DFT results

Task: estimate the r2SCAN result for AgNi<sub>8</sub>In<sub>3</sub> (R3m) ((10-10) in-plane biaxial strain of +1.5%).
Answer: mean atomic volume 13.5 Å³/atom

Q: What does PET-OMAD-S (machine-learned potential) give for HfPdSi (Pnma)?
A: The mean atomic volume is 15.8 Å³/atom.
Experimentally, it has a volume of 16.05 Å³/atom (diffraction).

Task: estimate the PET-OMat-S (machine-learned potential) result for LiMgSeH (R-3m).
Answer: mean atomic volume 18.6 Å³/atom

Q: What does r2SCAN give for Y<sub>2</sub>Ge (I2<sub>1</sub>2<sub>1</sub>2<sub>1</sub>)?
A: The mean atomic volume is 26.2 Å³/atom.

Q: What does r2SCAN+rVV10 give for Rb<sub>3</sub>BAs<sub>2</sub> (C2/c)?
A: The mean atomic volume is 33.9 Å³/atom.
As measured, Rb3BAs2 (C2/c) has a volume of 34.62 Å³/atom (diffraction).

Q: What does r2SCAN give for SrTi<sub>2</sub>Sb<sub>2</sub>O (P4/mmm)?
A: The mean atomic volume is 22.2 Å³/atom.

Q: What does LDA give for Ba<sub>4</sub>Sr<sub>8</sub>Ca (R-3m)?
A: The mean atomic volume is 48.9 Å³/atom.

Task: estimate the r2SCAN result for Y<sub>2</sub>V<sub>4</sub>Si<sub>3</sub>C<sub>3</sub> (C2/c).
Answer: mean atomic volume 13.2 Å³/atom

Q: What does rVV10 give for HBr phase III (Cmc2<sub>1</sub>) (at 0.5 GPa)?
A: The mean atomic volume is 20.4 Å³/atom.
Experiment gives HBr (Cmc21) at ambient pressure a volume of 23.36 Å³/atom (diffraction).

Q: What does r2SCAN+rVV10 give for Fr3PaSe8 (I-42m)?
A: The mean atomic volume is 36.8 Å³/atom.

Q: What does r2SCAN give for SrGeV<sub>2</sub>O<sub>8</sub> (C2/c)?
A: The mean atomic volume is 13.7 Å³/atom.

Q: What does optB86b-vdW give for monoclinic B<sub>2</sub>S<sub>3</sub> (P2<sub>1</sub>/c)?
A: The mean atomic volume is 19.5 Å³/atom.
As measured, it has a volume of 20.04 Å³/atom (diffraction).